Simulation summary

* Cs4KCuO2S (space group P4/mmm): evGW0@r2SCAN calculated smallest direct gap 2.323 eV
* FeB-type MnB: r2SCAN energy of formation -0.47 eV/atom; vs experiment: formation enthalpy -75.31 kJ/mol (298 K)
* Pd9CuAu2 (space group P4/mmm): r2SCAN mean Bader charge (Pd) 0.00 e, mean Bader charge (Cu) 0.31 e, mean Bader charge (Au) -0.15 e
* TlSn₂Te₃ (space group P3̄m1): r2SCAN+rVV10 net moment 0.00 μB/atom
* CoGa₂ (space group I4/mmm): r2SCAN resistivity times mean free path along worst axis 37.2 ×10⁻¹⁶ Ω m²
* Cu₃Ti₃NbO₁₂ (space group R3̄): r2SCAN energy above hull 53 meV/atom, cohesive energy 5.79 eV/atom, density 5.12 g/cm³
* Na₆SeS₅(0001) surface (space group P6̄2m): r2SCAN+rVV10 surface energy 0.50 J/m2
* C14 TiZn2 (space group P63/mmc): r2SCAN states at the Fermi level 0.47 per eV per atom
* Sc4HfP5 (space group Immm): r2SCAN permittivity at 633 nm (ε1) 9.7, permittivity at 633 nm (ε2) 11
* LiSb(PO4)2 (space group C2/m): r2SCAN net moment 0.00 μB/atom
* ZnWO₄ (space group I4₁/a): HSE06 calculated band gap 3.62 eV
* Ca₆GaAl₂ (space group Immm): r2SCAN magnetisation 0.039 T, spin polarisation at Fermi level 32 %
* Ni₃PdC (space group Pm3̄m): r2SCAN lowest optical phonon at the zone centre (negative if imaginary) -103.1 cm⁻¹
* LiTl₂US₄ (space group P2/m): HSE06 calculated band gap 1.65 eV
* CaRu4Sn6 (space group I-42m): vdW-DF3-opt1 density of states within about 0.4 eV of the Fermi level 0.702 states/eV per atom
* Sc5O2 (space group C2/c): r2SCAN largest atomic moment 0.27 μB, magnetisation 0.00 T, size of the spin polarisation at Fermi level 0.00 %
* Na₂SnCl₄I₂ (space group I4/mmm): r2SCAN (remark: doubtful) hole mass (harmonic mean over directions) 1.441 m_e
* LaMg₃P₃ (space group P6₃/mmc): r2SCAN energy above hull 19 meV/atom, cohesive energy 3.84 eV/atom, density 3.07 g/cm³
* Rb4La3USe8 (space group R-3m): r2SCAN+rVV10 nearest neighbours (U–Se) 2.98 Å, nearest neighbours (La–Se) 3.02 Å, nearest neighbours (Rb–Se) 3.44 Å
* La₃ScO₆ (space group R3̄), conduction electrons: HSE06 with spin–orbit coupling Seebeck coefficient at 900 K (doping 1e+18 per cm³) -754 μV/K, Seebeck coefficient at 900 K (doping 1e+19 per cm³) -557 μV/K, Seebeck coefficient at 900 K (doping 1e+20 per cm³) -364 μV/K, Seebeck coefficient at 900 K (doping 1e+21 per cm³) -191 μV/K
* Ta₂NiSe₇ (space group C2/m): r2SCAN+rVV10 energy of formation -0.70 eV/atom
* Ba₂GeS₃F₂ (space group Pnma): r2SCAN energy above hull 0.0 meV/atom, cohesive energy 4.77 eV/atom, density 4.34 g/cm³
* NiAs (101̄0) (P6₃/mmc) on a Pt₂Ge (101̄0) (P6̄2m) substrate: r2SCAN+rVV10 work of separation 2.16 J/m², shortest distance across 2.41 Å, contact potential 0.01 eV
* CdO (space group Pm3̄m): PBEsol (remark: without LO-TO splitting) top optical phonon 132 cm-1; vs experiment: CdO (rocksalt, Fm-3m): highest zone-centre phonon 262 cm⁻¹ (infrared measurements)